Laboratory data

MnPSe3 (rhombohedral layered van der Waals, R-3, hexagonal axes, 30 atoms per cell, hexagonal setting, diffraction) by measurement -> unit-cell volume 706.4 Å³
YbClO (R-3m, hexagonal axes, Z = 6, powder X-ray diffraction) by measurement -> unit-cell volume 333.5 Å³
Sr2RuO4 (K2NiF4 type, I4/mmm, 14 atoms per cell) by measurement -> unit-cell volume 190.3 Å³
SrF2 (fluorite, Fm-3m, Z = 4) by measurement -> unit-cell volume 194.1 Å³
B (tetragonal, 50 atoms per cell, P42/nnm, 50 atoms per cell, 298 K) by measurement -> unit-cell volume 391.1 Å³
C3H4O2 (P1, Z = 2, 293 K, diffraction) by measurement -> unit-cell volume 165.8 Å³
CsCdAuS2 (Cmme, Z = 4, diffraction) by measurement -> unit-cell volume 558.6 Å³
HoBi2BrO4 (P4/mmm, 8 atoms per cell, diffraction) by measurement -> unit-cell volume 136.8 Å³
CuTe2Cl (P21/c, Z = 4, diffraction) by measurement -> unit-cell volume 438.2 Å³
TmAu (Pm-3m, Z = 1, diffraction) by measurement -> unit-cell volume 43.47 Å³
RbAuO2 (Cmcm, Z = 4) by measurement -> unit-cell volume 334.3 Å³
K3ErCl6 (P21/c, Z = 4, diffraction) by measurement -> unit-cell volume 1192 Å³
Rb2In4O7 (P-31m, Z = 1) by measurement -> unit-cell volume 201 Å³
YbRhSn (Fe2P type, P-62m, Z = 3, X-ray diffraction) by measurement -> unit-cell volume 179.7 Å³
CeP (B1, Fm-3m, 8 atoms per cell) by measurement -> unit-cell volume 206.4 Å³
SiO2 (C2/c, 48 atoms per cell, diffraction) by measurement -> unit-cell volume 610.1 Å³
Rb4Nb11O30 (R-3m, hexagonal axes, Z = 3, diffraction) by measurement -> unit-cell volume 2131 Å³
Eu11Zn6As12 (C2/m, Z = 2, 200 K, diffraction) by measurement -> unit-cell volume 1455 Å³
Cs3Fe2F9 (P63/mmc, 28 atoms per cell, diffraction) by measurement -> unit-cell volume 516.5 Å³
Ba3(PO4)2 (rhombohedral, R-3m, 39 atoms per cell, hexagonal axes) by measurement -> unit-cell volume 570.5 Å³
LuI3 (BiI3 type, R-3, hexagonal axes, 24 atoms per cell, single crystal) by measurement -> unit-cell volume 979.5 Å³
NbPtSi (Pnma, 12 atoms per cell, powder XRD) by measurement -> unit-cell volume 180 Å³
C9H10ClF2NPd (P-1, Z = 2, 110 K, diffraction) by measurement -> unit-cell volume 502.2 Å³
UN2 (Fm-3m, 12 atoms per cell, diffraction) by measurement -> unit-cell volume 148.8 Å³